Calculated properties

formula & space group & case & theory & remark & result & expt. \\
\hline
TlRu2(P2O7)2 & P-1 & - & DFT-r2SCAN & - & electron effective mass along a direction 24° from [11−1] 7.4 m0; electron effective mass along a direction 12° from [1−1−1] 13 m0 & - \\
CaIr2Si2 & I4/mmm & - & DFT-r2SCAN & - & calculated band gap in the presence of spin-orbit coupling 0.00 eV & - \\
Nd3Ni2Sn7 & Cmmm & - & PBEsol+DMFT at 600 K with a fixed double counting, paramagnetic & 4f levels left out; 4f moments left out & DMFT bandgap Eg in the PM phase 0.0 eV; DMFT mass enhancement 1/Z 1.06; Sommerfeld constant per formula unit calculated within DMFT 10.0 mJ/(mol K²); largest single-axis instantaneous local moment from dynamical mean-field theory 0.94 Bohr magnetons; max. long-lived local moment mz (DMFT, PM phase) 0.03 Bohr magnetons & - \\
SrPd2Bi2 & P21/m & - & r2SCAN+rVV10 & - & DOS at EF 0.41 per eV per atom & - \\
CsSrTaO4 & Pnma & - & DFT-HSE06 & - & calculated VBM–CBM gap 5.38 eV & - \\
TbCo3Ga2 & P6/mmm & - & DFT-r2SCAN & - & net magnetisation without the 4f contribution 0.00 μB per formula unit & - \\
SnGeSi6 & Pm & +0.75% shear strain between [100] and [001] & DFT-r2SCAN & without LO-TO splitting & ω_max(Γ) 499 1/cm & - \\
SnVO4 & I41md & - & r2SCAN+U & - & incompressibility 218 GPa & - \\
C10H7N3 & P-1 & - & DFT (LDA) & - & calculated VBM–CBM gap 2.20 eV & - \\
Li4Be3(PO4)3Br & P-43n & - & DFT-r2SCAN & - & DOS effective mass md* of the conduction band 0.54 m0; conduction-band effective DOS at 300 K 9.9e+18 cm⁻³; E_CB2 − E_CB1 1.53 eV; effective mass of holes 22 m0; effective hole mass for density of states calculations 24 m0; hole effective density of states (Nv) at 300 K 2.9e+21 cm⁻³ & - \\
amorphous MgAl2O4 & - & interstitial H & DFT-HSE06 & this method failed its lab check; a learned potential made the glass & standard deviation of the (+1/0) charge transition level above the VBM across sites 0.35 eV; standard deviation of the (0/-1) charge transition level above the VBM across sites 0.75 eV; standard deviation of the (+1/-1) charge transition level above the VBM across sites 0.41 eV & - \\
SrSnO3/Ca0.5Pb0.5SnO3 on SrSnO3(001) & - & - & a dielectric-dependent hybrid+SOC & this method failed a lab check: barrier for electrons & CBO (Ca0.5Pb0.5SnO3 − SrSnO3) 0.310 eV & - \\
half-Heusler MgCuSb & F-43m & +1.5% biaxial strain in the (001) plane & LAK & - & average DOS within approximately ±0.2 eV of the Fermi level 0.127 states/eV per atom; strain energy per atom 2.449 meV atom⁻¹; average in-plane stress (tensile positive) 1.476 GPa & - \\
BaCuSbTe3 & P21/m & - & r2SCAN+rVV10 & - & elastic tensor component C46 1.0 GPa & - \\
2H-MoTe2 & P63/mmc & - & r2SCAN+D4 & - & G 28 GPa; E 67 GPa & - \\
TiAl3-type TaPd3 & - & substitutional rhenium on the palladium site (Re(Pd)) (site 2 of 2), 3.7% Re & r2SCAN-L & - & average DOS within approximately ±0.4 eV of the Fermi level 0.499 states/eV per atom & - \\
monolayer SnSe on TiSe2 & - & - & r2SCAN+rVV10 & - & ideal work of separation (unrelaxed) 0.393 J/m²; interlayer distance 3.099 Å; contact work function 5.516 eV; change in vacuum level upon adsorption of the 2D material -0.665 eV & - \\
TlZnInF6 & Imma & - & r2SCAN shifted to the HSE06 gap & - & n∞ 1.53; optical dielectric constant 2.35; 589 nm refractive index 1.55; Δn(λ → ∞) 0.007; Δn(589 nm) 0.007; Abbe's number 52 & - \\
Bi2MnTe4 & R-3m & - & r2SCAN+rVV10 & - & phonon free energy at 50 K 15 meV atom⁻¹; phonon free energy at 100 K 6 meV atom⁻¹; phonon free energy at 200 K -27 meV atom⁻¹; phonon free energy at 298 K -71 meV atom⁻¹; phonon free energy at 600 K -253 meV atom⁻¹; phonon free energy at 1000 K -554 meV atom⁻¹ & - \\
AgNb3Se6 & P63/mcm & - & DFT-HSE06 & - & magnitude of the largest Nb magnetic moment within atomic spheres 0.23 Bohr magnetons & - \\
Ag4CuSn3Se8 & C2/m & 119Sn Mössbauer spectrum & DFT-r2SCAN & - & mean IS (vs. CaSnO3 or SnO2) 2.54 mm/s & - \\
zinc-blende SiGe & - & complex formed by substitutional arsenic on the silicon site and substitutional arsenic on the silicon site (As(Si)–As(Si)), an ordered alloy & DFT-HSE06 & As_Si–As_Si(+2) can rearrange into a lower defect; As_Si–As_Si can rearrange into a lower defect & charge-state transition level (+2/+1) referenced to the VBM 0.90 eV; charge-state transition level (+2/+1) under the CBM 0.19 eV & - \\
RhSeF & P3m1 & - & r2SCAN+SOC & The undoped crystal's own electrons and holes change the coefficient by 10 μV/K or more up to 10¹⁸ per cm³ at 900 K, and the second set's often at heavier doping and lower temperature too. Those values hang on the gap, and on giving electrons and holes the same relaxation time. r2SCAN usually makes a gap too narrow. HSE06 gives these bands a gap of 1.67 eV & undoped thermopower at 600 K with ∇T along a -164 μV K⁻¹; undoped thermopower at 900 K with ∇T along a -161 μV K⁻¹; Seebeck coefficient along c at zero doping and T = 600 K 318 μV K⁻¹; Seebeck coefficient along c at zero doping and T = 900 K 130 μV K⁻¹ & - \\
Pb2Hg3Te5 & I-4m2 & - & evGW0@r2SCAN & - & calculated VBM–CBM gap 0.79 eV & - \\
Na3Tl3CdCl8 & R-3m & - & r2SCAN+rVV10 & - & occupied Cl 3p band center relative to the valence band maximum -1.83 eV & - \\
Ga3Al5PAs7 & R3m & at 1.5 GPa & DFT-HSE06 & - & volume 22.1 Å3/atom & - \\
Rb2Ni3PdF12 & R-3m & - & r2SCAN+U & - & CBM effective mass 7.80 m0 & - \\
TiRh2Pd & P4/mmm & - & DFT-r2SCAN & - & elastic tensor component C11 353 GPa; elastic tensor component C12 167 GPa; elastic tensor component C13 182 GPa; elastic tensor component C33 343 GPa; elastic tensor component C44 159 GPa; elastic tensor component C66 154 GPa & - \\
alpha-HgS & - & - & PET-OMAD-S (machine-learned potential) & without LO-TO splitting & ω_max(Γ) 329 1/cm & highest zone-centre phonon = 342 cm⁻¹ (Raman and infrared spectroscopy) \\
Sc5Rh6In & Cmmm & - & DFT-r2SCAN & - & DOS at EF 0.23 per eV per atom & - \\
RbNaIn2Br4 & P2/m & - & r2SCAN+rVV10 & - & enthalpy of formation -1.24 eV/atom & - \\
In3Ga2N5 & R3m & - & PET-OMat-S (machine-learned potential) & - & enthalpy of formation -0.12 eV/atom & - \\